According to r2SCAN+rVV10, Ba2ZnHfSe5 (#36) has an effective mass of electrons of 0.48 m₀. According to hybrid DFT (HSE06), Al2VO4 (P4122) has a calculated band-gap energy of 3.2 eV. At the r2SCAN+rVV10 level, the (100) surface of C2H10CdCl4N2 (P21/c) (ending in Cl over Cd, from the bulk band edges) shows a valence band maximum below the vacuum level of 7.5 eV. At the DFT (LDA) level, GeO2 (#141) shows a cell volume per atom of 10 Å3/atom. In experiments on GeO2 (P42/mnm), the volume is 9.26 Å³/atom (diffraction). At the HSE06 with spin–orbit coupling level, Sr2Zn2O2TeS (#156) shows an intrinsic a-axis conductivity per unit relaxation time (σ_a/τ) at T = 900 K of 0.0020 ×10¹⁸ per Ω m s and a c-axis electrical conductivity per relaxation time σ/τ of the undoped material at 900 K of 0.00024 ×10¹⁸ per Ω m s. According to HSE12s+SOC, Sc6N3S2O (C2/m) has a mean density of states in a window of roughly ±0.4 eV centred on E_F of 0.249 states/eV per atom. According to hybrid DFT (HSE06), RbLaZnS3 (#63) has a calculated minimum vertical gap between the valence and conduction bands of 3.66 eV and a calculated band gap in the presence of spin-orbit coupling of 3.64 eV. According to DFT (r2SCAN), LiScPdGe (#216) has a mean on-site interatomic force constant (IFC) for Li of 54 N/m, a mean on-site interatomic force constant (IFC) for Sc of 144 N/m, a mean on-site interatomic force constant (IFC) for Pd of 104 N/m and a mean on-site interatomic force constant (IFC) for Ge of 113 N/m.